DFT results

Task: estimate the r²SCAN+rVV10 result for CuPS4 (C2/c).
Answer: single-crystal elastic constant C11 99.9 GPa, single-crystal elastic constant C12 8.6 GPa, single-crystal elastic constant C13 24.0 GPa, single-crystal elastic constant C22 12.7 GPa, single-crystal elastic constant C23 8.7 GPa and single-crystal elastic constant C33 19.5 GPa

Task: estimate the r2SCAN result for WCrSi4 (P4/mmm, tetragonal).
Answer: density of states at the Fermi energy 0.061 per eV per atom

Task: estimate the PBEsol+SOC result for MnCoRhSn (Pmmm, orthorhombic).
Answer: magnetic moment 1.2 μB/atom
In experiments on MnCoRhSn (F-43m), the saturation moment per atom is 1.208 μB (5 K, SQUID magnetometry).

Q: What does r2SCAN give for Ca3MgCu (P21/m, monoclinic)?
A: The NN Cu–Cu separation is 2.45 Å, the nearest-neighbour Ca–Cu distance is 3.04 Å and the nearest-neighbour Ca–Mg distance is 3.32 Å.

Q: What does r2SCAN give for MnCuZn2 (Fm-3m, cubic)?
A: The magnetic moment on the manganese atom is 3.77 Bohr magnetons and the magnetic moment on the zinc atom is -0.03 Bohr magnetons.

Q: What does HSE06 give for Tl2Hg3Te4 (C2/c, monoclinic)?
A: The theoretical band gap is 1.5 eV.
In experiments on it, the optical gap is 0.9 eV (at an unstated temperature).

Q: What does r²SCAN+rVV10 with HSE06 band edges give for a native calcium interstitial in Ca2MgAs2 (Cmc21, orthorhombic) (remark: further charges may be stable)?
A: The ZPL (h⁺ capture at q = +1) is 1.71 eV and the average phonon energy for hole capture in charge state +1 is 24 meV.

Task: estimate the r²SCAN+U result for SrCa7Mn5Ti3O23 (P1, triclinic).
Answer: average net Bader charge per Sr atom 1.61 e, average net Bader charge per Ca atom 1.60 e, average net Bader charge per Mn atom 1.92 e, average net Bader charge per Ti atom 2.34 e and average net Bader charge per O atom -1.28 e

Q: What does r2SCAN give for Ba2CN2BrCl (Cm)?
A: The ε_s is 8.

Task: estimate the r2SCAN result for Mg4TeSe3 (Pm-3m, cubic) (+2% biaxial (111) strain at constant perpendicular cell length).
Answer: E(ε) − E(0) 7.926 meV/atom and average in-plane stress (tensile positive) 2.758 GPa

Q: What does SevenNet-l3i5 (machine-learned potential) give for Y2Pt2In (P4/mbm)?
A: The softest optical mode frequency at q = 0 (negative if unstable) is 42.06 cm^-1.

Task: estimate the r2SCAN result for HfZr3C2 (P-3m1).
Answer: bulk modulus 124 GPa

Task: estimate the HSE06 result for HfW5Ga2 (P-4m2, tetragonal).
Answer: cell volume per atom 16 Å3/atom

Q: What does PET-OMAD-S (machine-learned potential) give for Al4P2BiSb (P-4m2, tetragonal)?
A: The bulk modulus is 61 GPa.

Task: estimate the r2SCAN result for RhPd7Pt4 (P-3m1, trigonal).
Answer: Rh-4d N(E_F) per eV per Rh atom 1.68, Pd-4d N(E_F) per eV per Pd atom 1.51 and Pt-5d N(E_F) per eV per Pt atom 1.43

Task: estimate the TPSS result for V5S4 (I4/m) (+1% uniaxial strain along [001]).
Answer: near-Fermi-level density of states (DOS, window half-width ≈ 0.2 eV) 0.661 states/eV per atom

Task: estimate the r2SCAN result for YNi4Zn (F-43m, cubic).
Answer: real part of the dielectric constant at a wavelength of 633 nm -14 and dielectric loss factor ε″ at 633 nm wavelength 21

Task: estimate the r²SCAN+rVV10 result for SmSI(0001)/GaAs(111)B, coincidence cell 2.
Answer: ideal work of separation 0.193 J m-2, minimum distance across the interface d_min 2.96 Å and interface dipole (ID) -0.842 eV

Q: What does HSE06 give for Na14Cd2O9 (P-3, trigonal)?
A: The ion-clamped dielectric constant is 2.87, the n is 1.69, the birefringence is 0.004, the R (below E_g) is 0.066 and the electronic polarisability is 33.7 Å³ per formula unit.

Q: What does r²SCAN+rVV10 with HSE06 band edges give for a lanthanum-on-barium substitution in Ba3Al3As5 (R-3c, rhombohedral) (Wyck. 6a, frac. coords. 0 0 0.25, most defect-favoring growth limit)?
A: The formation energy with the Fermi level at midgap is 0.57 eV.

Task: estimate the r2SCAN result for CaCu2 (C2/m).
Answer: unscreened Drude plasma energy 5.20 eV, smallest principal Drude plasma energy ħω_p 3.89 eV, lowest plasmon energy ħω_pl 8.87 eV, quasi-static Q_LSPR (−ε_1/ε_2) at 633 nm 0.99, opaque-surface solar absorptance α_sol 33 % and visible light transmittance of a 10 nm film 46 %

Q: What does r2SCAN give for the (01-12) surface of Cu (R-3m) (ending in half a plane of Cu over Cu and Cu)?
A: The specific surface energy is 1.8 J m-2.
In experiments on Cu (Fm-3m), the mean surface energy is 1.78 J/m².

Task: estimate the r2SCAN result for LaRh3Ge2 (P6/mmm).
Answer: unscreened Drude plasma energy 4.51 eV, smallest principal Drude plasma energy ħω_p 2.69 eV, lowest plasmon energy ħω_pl 14.24 eV, opaque-surface solar absorptance α_sol 41 %, visible light transmittance of a 10 nm film 27 % and hyperbolic bandwidth 0.00 eV

Q: What does r2SCAN give for Hf3N4 (R-3m)?
A: The highest polar longitudinal optical phonon frequency is 785 cm^-1.

Q: What does HSE06 give for Ba2Sr6Hf2Sn2O14SeS (C2, monoclinic)?
A: The theoretical minimum vertical gap between the valence and conduction bands is 4.15 eV.

Q: What does r2SCAN give for Ti6In2Ge (P-62m, hexagonal)?
A: The Ti 3d PDOS per atom integrated over occupied states is 2.9, the occupied Ti 3d band centre relative to E_F is -1.29 eV, the In 5s PDOS per atom integrated over occupied states is 1.2, the occupied In 5s band centre relative to E_F is -6.07 eV, the In 5p PDOS per atom integrated over occupied states is 2.7 and the occupied In 5p band centre relative to E_F is -2.33 eV.

Task: estimate the MACE-MPA-0 (machine-learned potential) result for CoAg3Sn4 (P-3m1, trigonal).
Answer: softest optical mode frequency at q = 0 (negative if unstable) 44.78 cm^-1

Task: estimate the HSE06 result for LiAg2ScF6 (P21/c, monoclinic).
Answer: theoretical minimum vertical gap between the valence and conduction bands 4.50 eV, theoretical SOC-corrected band gap 4.35 eV and theoretical lowest direct energy gap with spin–orbit effects 4.35 eV

Task: estimate the r2SCAN result for MgCdZn2O4 (I-42m).
Answer: ion-clamped dielectric constant 4.20, ionic permittivity 4.35, n 2.05, birefringence 0.002, R (below E_g) 0.118 and electronic polarisability 12.6 Å³ per formula unit

Q: What does HSE06 give for lithium in an interstitial position in type-II clathrate germanium?
A: The (+1/0) defect level above the top of the valence band is 1.40 eV and the (+1/0) defect level below the bottom of the conduction band is 0.02 eV.

Task: estimate the r²SCAN with spin–orbit coupling result for Ca2AlNbO6 (I4/m).
Answer: SOC-induced valence-band spin splitting 0.00 meV, k-linear spin-splitting coefficient of the valence band 0.00 eV Å, CB spin splitting 0.00 meV and k-linear conduction-band spin-splitting coefficient 0.00 eV Å

Task: estimate the r²SCAN+rVV10 shifted to the HSE06 gap result for Mg4NCl5 (C2/m, monoclinic).
Answer: n(589 nm) at 33° from the a axis 1.85, refractive index at 589 nm for light polarized along b 1.87 and n (λ = 589 nm, E at 20° to c) 1.87